DFT results

Crystal, Symmetry, System, expt., Theory, Calculated band-gap energy [eV]
Co3Ni2Rh2, C2/m, -, -, DFT (r2SCAN), 0.00
pyrite-type SiAs2, Pa-3, -, -, PBE0, 0.00
Mg11O48RuW12, P2, NSP calculation, -, r2SCANh, 1.87
Al2Ru, Cmcm, -, "Al2Ru (Fddd): band gap = 0.3 eV (polycrystal, 95% dense, Arrhenius fit of resistivity above 500 K)", hybrid DFT (HSE06), 0.00